{"compound": "BaGeN2", "space_group": "Cmce, No. 64", "method": "r2SCAN", "volume [Å³/atom]": 16.6}
{"compound": "FePdPtTiO6", "space_group": "Cccm", "method": "r2SCAN+U", "volume [Å³/atom]": 11.2}
{"compound": "PdCaF6", "space_group": "Fm-3m, No. 225", "system": "biaxially strained by +3% in the (111) plane", "method": "r2SCAN+D3(BJ)", "volume [Å³/atom]": 17.8, "measured": "unstrained PdCaF6 (R-3): volume = 14.18 Å³/atom (diffraction)"}
{"compound": "AgCd2AlSe4", "space_group": "Pmm2", "method": "PBEsol", "remark": "doubtful: it relaxed to a cell whose proportions differ from the given one's by over 8%", "volume [Å³/atom]": 26.4}